Computed values

Task: estimate the r²SCAN result for TiW2Al (space group P4/mmm).
Answer: volume 15.7 Å³/atom

Q: What does r²SCAN+rVV10 give for LaIrSi2P (space group I4mm)?
A: The volume is 17.8 Å³/atom.

Q: What does GFN1-xTB (tight binding) give for InN (P = 10 GPa)?
A: The volume is 15.7 Å³/atom.
Measurements on InN (P63mc) at ambient pressure find a volume of 15.39 Å³/atom (diffraction).

Q: What does r²SCAN give for Cs2RbInF6 (space group Fm-3m)?
A: The volume is 21.2 Å³/atom.

Q: What does r²SCAN give for alpha-YSF (space group P4/nmm)?
A: The volume is 16.2 Å³/atom.
Measurements on YSF (P63/mmc) find a volume of 19.75 Å³/atom (diffraction).

Task: estimate the GGA-PBEsol result for body-centered tetragonal In (under uniaxial strain of +2% in the [100] direction).
Answer: volume 25.6 Å³/atom
Experiment gives unstrained In (I4/mmm) a volume of 26.02 Å³/atom (diffraction).

Task: estimate the r²SCAN result for HgTe (space group F-43m) (P = 4 GPa).
Answer: volume 32.8 Å³/atom
As measured, HgTe (F-43m) at ambient pressure has a volume of 33.50 Å³/atom (diffraction).

Task: estimate the DFT-LDA result for Li3Sb (space group Fm-3m) (-0.5% uniaxial strain along [111]).
Answer: volume 16.3 Å³/atom
Experiment gives unstrained Li3Sb (Fm-3m) a volume of 17.75 Å³/atom (diffraction).